First-principles data

We ran TASK on Al₄ZrGeS₁₀ (Amm2) (biaxially strained by +1% in the (100) plane) and found that its theoretical Eg (direct) is 1.365 eV. We ran r2SCAN meta-GGA on ScRuPdIn (F4̄3m) and found that its real part of the dielectric constant at a wavelength of 633 nm is 1.6 and its Im(ε) at 633 nm is 14. Measurements on Pd2HfAl (Fm-3m) find a Debye temperature of 177 K (cubic Heusler, calorimetric, heat capacity). When L21 Pd₂HfAl is calculated with HSE06+D3, the Debye characteristic temperature is 203 K. We ran r2SCAN meta-GGA on PdPtCuSn (F4̄3m) and found that its small-sphere absorption in water over the 400–700 nm range is 32 μm²/μm³ and its small-sphere absorption in water over the 700–1350 nm range is 4.5 μm²/μm³.